Crystal  Symmetry  Case  lab value  Theory  Remark  Result
4H-SrMnO3  No. 194  -  SrMnO3 (Pm-3m): ordered moment = 2.6 μB (for Mn, 77 K, neutron diffraction)  HSE  -  largest sphere-integrated Mn moment magnitude 2.55 μ_B
monoclinic TiTa2Te4  No. 12  (1 1 0) facet, 10.4 Å film  -  HSE  -  total magnetic moment per atom 0.19 μB/atom
orthorhombic CuMn2Br6  No. 72  -  -  r2SCAN+U+rVV10  -  maximum sphere-projected spin moment 4.39 μ_B; min E(other magnetic orders) − min E(altermagnetic orders) -41 meV per magnetic atom
Li3HoSb2  P-3m1  interstitial Li  -  HSE  4f levels left out  (0/+) charge transition level above the VBM 0.14 eV; (0/+) charge transition level below the CBM 0.00 eV
triclinic C10H6Br6N2O2  No. 2  -  -  rVV10  without LO-TO splitting  highest optical phonon frequency at Γ 3378 1/cm
HfZrO4  Pc  Sr on Hf's site next to Ta on Hf's site, an ordered alloy  -  r²SCAN  some electrons of Sr_Hf–Ta_Hf(-5) may be the host's own; Sr_Hf–Ta_Hf(-5) may not be converged; some electrons of Ta_Hf(-3) may be the host's own  E_b for Sr_{Hf}^{2-} + Ta_{Hf}^{3-} -> (Sr_{Hf}–Ta_{Hf})^{5-} (energy cost of separating the pair) -0.57 eV
triclinic RbAg2TeCl8  No. 2  -  -  r2SCAN+rVV10  -  computed lowest direct bandgap 0.16 eV; computed band gap including spin-orbit coupling 0.15 eV
MnAg3Se4  I-42m  (100) surface, 8.8 Å film  -  GGA-PBEsol  -  total magnetic moment per atom 0.26 μB/atom
trigonal InAl3B2P6  No. 156  -  -  optB88-vdW  -  computed energy gap 0.00 eV
rhombohedral FeSb3(PO4)6  No. 146  -  -  r2SCAN+U  -  bulk modulus K 68 GPa
cubic boron arsenide (111)B deposited on orthorhombic palladium tetrafluoride (110)  -  -  -  r2SCAN+rVV10  -  work of separation 4.61 J m-2; shortest interatomic distance across the interface 1.29 Å; interface dipole (ID) -3.93 eV
CaAsF5  P21/c  -  -  r²SCAN  -  ⟨q_Bader⟩(Ca) 1.71 e; ⟨q_Bader⟩(As) 2.10 e; ⟨q_Bader⟩(F) -0.76 e
triclinic GaSe2  No. 2  n-type carriers  -  HSE06+SOC  -  maximum S²σ/τ at 300 K 6.9 ×10¹⁰ W/(m K² s); maximum S²σ/τ at 600 K 21 ×10¹⁰ W/(m K² s); maximum S²σ/τ at 900 K 38 ×10¹⁰ W/(m K² s)
orthorhombic Lu2FeB6  No. 55  -  -  r²SCAN  -  reflectance at 450 nm 44 %; reflectance at 550 nm 45 %; reflectance at 633 nm 49 %; reflectance at 650 nm 49 %
monoclinic Tb2CuB8O16  No. 14  -  -  r2SCAN+U  -  nearest-neighbour B–O distance 1.34 Å; nearest-neighbour Cu–O distance 1.95 Å; nearest-neighbour Tb–O distance 2.29 Å
monoclinic LaMgB5O10  No. 14  -  -  r²SCAN  without LO-TO splitting  highest optical phonon frequency at Γ 1460 1/cm
tetragonal Hf8Pd3Zn  No. 123  -  -  r²SCAN  -  ⟨q_Bader⟩(Pd) -1.50 e; ⟨q_Bader⟩(Zn) -1.10 e
cubic Li2BiIO6  No. 225  -  -  HSE  doubtful: two programs disagree under PBEsol  E_form -0.88 eV/atom
Cu8Au2Si  C2/m  -  -  r²SCAN  -  D(E_F) 0.31 per eV per atom
Cs2CoSiO4  Cmc21  -  -  r2SCAN+U shifted to the HSE06 gap  -  refractive index along the a axis at 589 nm 1.74; refractive index along the b axis at 589 nm 1.73; n (E ∥ c, λ = 589 nm) 1.74
α-Si3N4  No. 159  point defect Ba_{Si}, site 6c at 0.08 0.51 0  -  r2SCAN with HSE06 band edges  further charges may be stable  0–0 transition energy for electron capture starting from charge state -1 2.94 eV; Franck–Condon shift for electron capture at charge -1 0.91 eV; mean phonon energy ħω for electron capture at q = -1 90 meV; Huang–Rhys factor S (lower bound, electron capture, q = -1) 10.2; classical barrier for electron capture by multiphonon emission at a center of charge -1 1.12 eV; PL band maximum ħω_max for radiative capture of a CBM electron in charge state -1 2.02 eV
tetragonal YSbS  No. 139  -  -  r²SCAN  -  small-sphere absorption in water over the 400–700 nm range 20 μm²/μm³; small-sphere absorption in water over the 700–1350 nm range 6.0 μm²/μm³
orthorhombic CaAuGa  No. 62  -  -  r²SCAN  -  3d-projected local density of states at the Fermi level per eV per calcium atom 0.33; 5d-projected local density of states at the Fermi level per eV per gold atom 0.076; 4s-projected local density of states at the Fermi level per eV per gallium atom 0.045; 4p-projected local density of states at the Fermi level per eV per gallium atom 0.62
rhombohedral Ag3TeS3Cl  No. 160  -  -  r2SCAN+rVV10  -  CBM effective mass 0.39 m_0
hexagonal CaMgGe  No. 189  -  -  PET-OMat-S (machine-learned potential)  -  lowest optical phonon frequency at Γ (imaginary shown as negative) 109.6 1/cm
monoclinic KMn2VCl8  No. 12  -  -  r2SCAN+U+rVV10 shifted to the HSE06 gap  -  computed absorption edge offset above E_g 0.08 eV; E_onset (direct absorption, α = 10/μm) 4.80 eV; direct absorption coefficient at 589 nm 0.00 per μm; limiting efficiency of a 0.5-micrometre-thick solar cell based on the direct absorption spectrum 5.1 %
tetragonal TiRh2Al  No. 123  -  -  MS-PBEl  -  atomic volume 14.2 Å³ per atom
orthorhombic C5H5CuN3O5  No. 62  -  -  r2SCAN+rVV10  -  principal EFG component V_zz at the Cu site -11.9 ×10²¹ V/m²; EFG asymmetry parameter η at the Cu site 0.06; magnitude of C_Q(Cu) 63.5 MHz; highest ν_NQR(Cu) 31.8 MHz
trigonal BaMg2FeH8  No. 164  (10-10) facet, MgH2 termination above 2 H, from the bulk band edges  -  r²SCAN  -  valence band maximum below the vacuum level 4.16 eV
tetragonal Tl2UF8  No. 139  -  -  r2SCAN shifted to the HSE06 gap  -  zero-frequency electronic refractive index 1.78; electronic contribution to the dielectric constant 3.17; real part of the complex refractive index at 589 nm 1.92; long-wavelength birefringence 0.044; birefringence at 589 nm 0.075; Abbe number V_d 4.8
Mg2CdZnSe4  I-42m  Cd on Zn's site, in the growth that favours it most  -  r2SCAN+rVV10 with HSE06 band edges  -  defect formation energy at mid-gap 0.02 eV
triclinic Na2Cu3Ge4O12  No. 2  -  -  r2SCAN+U  -  ⟨q_Bader⟩(Na) 0.88 e; ⟨q_Bader⟩(Cu) 1.25 e; ⟨q_Bader⟩(Ge) 2.48 e; ⟨q_Bader⟩(O) -1.28 e